r2SCAN predicts that tetragonal Ba2Pd4SnGe3 (P-4m2) has an electronic density of states at the Fermi level N(EF) of 0.54 per eV per atom.
r²SCAN+U+rVV10 shifted to the HSE06 gap gives Ga2CrCl8 (C2/m) a refractive index n along [010] at λ = 589 nm of 1.70, a real part of the refractive index at 589 nm with the electric field 43° off the a axis of 1.74 and a n(589 nm) at 42° from c of 1.77.
r²SCAN+rVV10 with HSE06 band edges gives R-3c Ga2O3(0001) on P42/mbc SeO2(100) a VBO (Ga2O3 − SeO2) of 2.82 eV and a CBO (Ga2O3 − SeO2) of 2.43 eV.
HSE06+SOC predicts that valence-band holes in orthorhombic NaCuTiS3 (Pnma) has a maximum power factor divided by relaxation time at 300 K of 9.9 ×10¹⁰ W/(m K² s), a maximum power factor divided by relaxation time at 600 K of 18 ×10¹⁰ W/(m K² s) and a maximum power factor divided by relaxation time at 900 K of 25 ×10¹⁰ W/(m K² s).
a Pourbaix diagram (r²SCAN, with tabulated energies of ions and oxides) gives tetragonal AlGeAsO6 (P42nm) (pH: 7) a thermodynamic driving force for aqueous decomposition at pH 7 and a potential of 1.23 V of 0.06 eV per atom, an atomic fraction lost to dissolution or gas evolution at pH 7 and 1.23 V (excluding O and H) of 33 % and a Pilling–Bedworth ratio for the O-containing solids formed at pH 7 and 1.23 V of 1.3.
r²SCAN+rVV10 gives trigonal CsYSnI6 (P312) an E_hull of 44 meV atom⁻¹, an atomisation energy per atom of 3.19 eV per atom, a ρ_calc of 4.12 g/cm³ and an energy of formation including the spin-orbit interaction of -1.253 eV per atom.
r²SCAN+SOC gives valence-band holes in orthorhombic CaO2 (calcium peroxide) (Immm) a 900 K Seebeck coefficient when doped to 1e+18 carriers per cubic centimeter of 774 μV K⁻¹, a 900 K Seebeck coefficient when doped to 1e+19 carriers per cubic centimeter of 576 μV K⁻¹, a 900 K Seebeck coefficient when doped to 1e+20 carriers per cubic centimeter of 380 μV K⁻¹ and a 900 K Seebeck coefficient when doped to 1e+21 carriers per cubic centimeter of 199 μV K⁻¹.
r²SCAN+SOC gives ZnIn2Te4 (P-42m) (remark: The undoped crystal's own electrons and holes change the coefficient by 10 μV/K or more up to 10¹⁸ per cm³ at 900 K, and the second set's often at heavier doping and lower temperature too. Those values hang on the gap, and on giving electrons and holes the same relaxation time. r2SCAN usually makes a gap too narrow. HSE06 gives these bands a gap of 1.23 eV) an intrinsic Saa(600 K) of -356 μV K⁻¹, an intrinsic Saa(900 K) of -292 μV K⁻¹, a thermopower S (undoped, c direction, 600 K) of -517 μV K⁻¹ and a thermopower S (undoped, c direction, 900 K) of -358 μV K⁻¹.
r²SCAN+rVV10 gives Mg2PbBi2 (P-3m1) an average atomic basin volume of magnesium from Bader analysis of 8.7 Å^3, an average atomic basin volume of lead from Bader analysis of 29.9 Å^3 and an average atomic basin volume of bismuth from Bader analysis of 53.1 Å^3.
r2SCAN predicts that monoclinic MoSb2Se (P21/c) has a CIELAB lightness L* of 75, an a* coordinate in CIELAB color space of -2, a CIE b* of 1 and a C* value in CIELAB color space of 2.
SOGGA predicts that trigonal Hg3Al3S3IBr2 (P31m) has a CBM effective mass of 0.25 m₀.
PET-OMat-S (machine-learned potential) gives monoclinic Zr2Ta2NbRu (C2/m) an incompressibility of 162 GPa.
r²SCAN+U gives CsCeZn2Br8 (R-3) an E_hull of 37 meV atom⁻¹ and a ρ_calc of 4.17 g/cm³.
LDA gives orthorhombic ZrTiTa2N4 (Pmm2) (remark: doubtful: it includes the strain energy of another functional's geometry) a heat of formation of -1.78 eV per atom.
HSE06 gives trigonal CaAgAlF6 (P-31c) a calculated minimum vertical gap between the valence and conduction bands of 5.14 eV and a calculated energy gap including spin-orbit interaction of 5.04 eV.
r2SCAN gives orthorhombic Tb3Tl5 (Cmcm) an average QTAIM charge of Tb of 1.46 e and an average QTAIM charge of Tl of -0.87 e.